DFT results

formula	space group	case	functional	remark	result	expt.
Ta	Im-3m	-0.75% biaxial strain in the (001) plane	GGA-PBE	-	resistivity times mean free path, ρλ (in the basal plane) 4.203 10⁻¹⁶ Ω m²; resistivity times mean free path, ρλ (along c) 4.369 10⁻¹⁶ Ω m²; energy relative to the unstrained cell 1.370 meV/atom; mean in-plane stress, positive in tension -1.701 GPa	-
NaRh₄As₃	P4/mmm, No. 123	treated as non-magnetic	r2SCAN meta-GGA	-	shear modulus 58 GPa; Young's modulus 150 GPa	-
EuO₂H	R3̄m, No. 166	-	GGA-PBE	-	density 5.81 g/cm³; energy above competing phases 79 meV/atom; cohesive energy 4.74 eV/atom; states at Fermi level 1.13 per eV per atom	-
cubic lithium sulfide	-	-1.2% (111) biaxial strain	PBEsol on HSE06 bands with spin–orbit coupling	-	electron mobility at 300 K (mean over directions) 143.1 cm²/(V s); electron mobility at 300 K (in the strained plane, on average) 144.4 cm²/(V s); electron mobility at 300 K (normal to the strained plane) 140.4 cm²/(V s)	-
barium hexafluorohafnate	Cmme, No. 67	-	r2SCAN meta-GGA	-	density 6.01 g/cm³; energy above competing phases 9 meV/atom; cohesive energy 5.89 eV/atom	-
Ti3PtSi4	Pm	-0.8% biaxial strain in the (001) plane	GGA-PBEsol	-	computed band gap 0.0 eV	-
LaSi	Cmcm	-	r2SCAN meta-GGA	-	formation energy -0.8 eV per atom	LaSi (Pnma): formation enthalpy = -130 kJ/mol (298 K)
macedonite (PTO)	-	-2% (001) biaxial strain	r2SCAN meta-GGA	doubtful	mean electron effective mass 1.01 electron masses	-
thenardite (sodium sulphate)	Fddd, No. 70	+1.5% (001) biaxial strain	r2SCAN meta-GGA	doubtful	hole mass (harmonic mean over directions) 5.927 m_e	-
Na₂MgGe	P6₃/mmc, No. 194	-	GGA-PBE	-	volume 25 Å³ per atom	-
rock-salt scandium monosulfide	Fm3̄m, No. 225	+0.75% [110] uniaxial strain	GGA-PBEsol	-	density of states within about 0.2 eV of the Fermi level 0.507 states/eV per atom; mean Fermi velocity 7.495 10⁵ m/s; Drude plasma energy (mean over directions) 6.755 eV; resistivity times mean free path, ρλ (mean over directions) 8.556 10⁻¹⁶ Ω m²; energy relative to the unstrained cell 0.389 meV/atom; uniaxial stress, positive in tension 0.923 GPa	-
CaBe2Ge2-type ThNi₂P₂	-	-	r2SCAN meta-GGA	-	lattice constant a 4.107 Å; lattice constant c 8.957 Å	a = 4.085, c = 9.08 Å (Guinier X-ray powder diffraction)
MgNi2TeO6	R3	-	r²SCAN+U	-	density 5.78 g/cm³; energy above competing phases -9 meV/atom	-
manganosite (manganese(II) oxide)	-	start: HSE06	spin-polarised G0W0@HSE06	-	margin from the conduction edge up to the lowest empty d level by G0W0 from HSE06 2.02 eV	-
SrPd₂Al₂	I4/mmm, No. 139	wavelength: 633, thickness: 10	PBEsol, for the best-conducting or the mean polarisation	above a zero of ε1 at 3.81 eV that is too damped to count	energy of the lowest plasmon for the best-conducting or the mean polarisation 12.61 eV	-
CsAgC2	P42/mmc	-	r2SCAN meta-GGA	-	formation energy 0.3 eV per atom	-
K₇Sr₂Ni	C2/m, No. 12	-	r2SCAN meta-GGA	-	largest atomic moment 0.39 μB; magnetisation 0.00 T; size of the spin polarisation at Fermi level 0.0 %	-
arsenopyrite-type RuSbTe	P21/c	-	r2SCAN meta-GGA	-	density 8.70 g/cm³; cohesive energy 4.06 eV/atom	density = 8.87 g/cm³ (arsenopyrite type, 298 K, X-ray density)
Lu3CuC4	Immm	-	r2SCAN meta-GGA	-	formation energy -0.3 eV per atom	-
CaIrSi	P2₁3, No. 198	-	r2SCAN meta-GGA	-	volume 21 Å³ per atom	-
alpha-alane (AlH₃)	-	-	PET-OMAD-S (machine-learned potential)	-	volume 8 Å³ per atom	AlH3 (Pnnm): volume = 9.52 Å³/atom (293 K, diffraction)
MgZr₃Fe₈	P4̄m2, No. 115	-	r2SCAN meta-GGA	-	density 7.07 g/cm³; energy above competing phases 24 meV/atom; cohesive energy 4.81 eV/atom; states at Fermi level 0.42 per eV per atom	-
Sr₂GaSn	Amm2, No. 38	-	r2SCAN meta-GGA	-	logarithmic mean energy of the phonons that couple in r2SCAN 10.5 meV; product of λ and the phonons' mean square energy in r2SCAN 29 meV²	-
HfZr₂O₂	Amm2, No. 38	-	r2SCAN meta-GGA	-	volume 15 Å³ per atom	-
wurtzite zinc oxide	P6₃mc, No. 186	2 GPa	GGA-PBEsol	-	lowest optical phonon at the zone centre (negative if imaginary) 92.48 cm⁻¹; mean lattice thermal conductivity at 300 K 46.55 W/(m K); lattice thermal conductivity across the c axis at 300 K 43.67 W/(m K); lattice thermal conductivity along the c axis at 300 K 52.31 W/(m K); mean lattice thermal conductivity at 300 K with a single isotope of each element 52.16 W/(m K)	ZnO (P63mc) at ambient pressure: thermal conductivity = 54 W/(m K) (single crystal, along c, 300 K); ZnO (wurtzite, P63mc) at ambient pressure: thermal conductivity = 0.54 W/(cm K) (approximate value), thermal conductivity = 60 W/(m K) (in the basal plane)
B2NP	P-4m2	+3% uniaxial strain along [001]	r2SCAN meta-GGA	-	mean transverse strain -0.533 %	-
aluminum phosphide	F4̄3m, No. 216	in the AlAs lattice	HSE06@PBE	-	computed smallest direct gap 3.113 eV	unstrained AlP (zincblende, F-43m): smallest direct gap = 3.58 eV (300 K)
Tl₄CaTe₃	I4/mcm, No. 140	-	r²SCAN+rVV10	-	volume 32 Å³ per atom	-
BaNb₂O₅	I4̄m2, No. 119	-	r2SCAN meta-GGA	-	width of the clear window above the lowest plasmon 1.73 eV; width of the hyperbolic range of photon energy 1.08 eV; chroma C* 56; lightness L* 59; redness a* 37; yellowness b* 43	-
Cs₂Po	Fm3̄m, No. 225	-	r2SCAN meta-GGA	-	density 4.12 g/cm³; energy above competing phases -135 meV/atom; cohesive energy 2.30 eV/atom	-
wurtzite copper(I) chloride	P6₃mc, No. 186	-	TPSS	-	computed smallest direct gap 0.865 eV	CuCl (F-43m): band gap = 3.4 eV
AgPdO₃	Cmmm, No. 65	-	GGA-PBEsol	-	density 7.49 g/cm³; states at Fermi level 0.46 per eV per atom	-